Calculated properties

crystal & space group & system & method & result & experiment \\
\hline
Ag3Pt2 & No. 6 & - & DFT (r2SCAN) & Bader volume averaged over Pt sites 17.6 Å3; Bader volume averaged over Ag sites 15.5 Å3 & - \\
Fe2SrSiO5 & No. 2 & - & r2SCAN+U & formation energy from the elements -2.42 eV/atom & - \\
AuGa & Pnma & (011) surface & DFT (PBEsol) & WF 4.38 eV & - \\
Pb(OH)Cl & C2/m & - & rev-vdW-DF2 & mean atomic volume 17.7 A^3/atom & volume = 17.49 Å³/atom (diffraction) \\